First-principles data

We ran r²SCAN on GaMoO2 in C2/m and found that its atomic volume is 11.8 Å³/atom.
We ran r²SCAN on PdPt3Si4 in P-1 and found that its atomic volume is 15.0 Å³/atom.
When Ti4Co7Si6 in Im-3m is calculated with r²SCAN, the atomic volume is 12.1 Å³/atom.
When PuVCl5 in P21/m is calculated with r2SCAN+U+rVV10, the atomic volume is 25.7 Å³/atom.
When TaC (tantalum carbide) in Cmcm is calculated with GGA-PBEsol, the atomic volume is 12.0 Å³/atom. Measurements on TaC (Fm-3m) find a volume of 11.04 Å³/atom (diffraction).
We ran HSE on BiCd2BF4 in C2 and found that its atomic volume is 25.6 Å³/atom.
We ran r²SCAN on Cu2SiS3 in Cmc21 (+1% uniaxial strain along [100]) and found that its atomic volume is 17.5 Å³/atom.
We ran r²SCAN on WO3 (tungsten trioxide) in Im-3 and found that its atomic volume is 13.1 Å³/atom. In experiments on WO3 (P21/c), the volume is 13.24 Å³/atom (diffraction).
When TlH2Br3 in C2/c is calculated with r2SCAN+rVV10, the atomic volume is 24.3 Å³/atom.
We ran r²SCAN on C11b FeAl2 and found that its atomic volume is 12.4 Å³/atom.
We ran rev-vdW-DF2 on ScHf2Zr2 in C2/m and found that its atomic volume is 22.3 Å³/atom.
When Y3PdNiCuAl3 in P-6 is calculated with optB86b-vdW, the atomic volume is 18.9 Å³/atom.
We ran r²SCAN on Eu2RhTiO6 in C2/m and found that its atomic volume is 11.8 Å³/atom.
When CsPbVO4 in P21/m is calculated with r²SCAN, the atomic volume is 20.9 Å³/atom.
When MoWN4 in P-6m2 (superlattice, 2/2 stacking) is calculated with HSE, the atomic volume is 9.3 Å³/atom.
When MgY3C in Pm-3m is calculated with GGA-PBEsol, the atomic volume is 23.9 Å³/atom.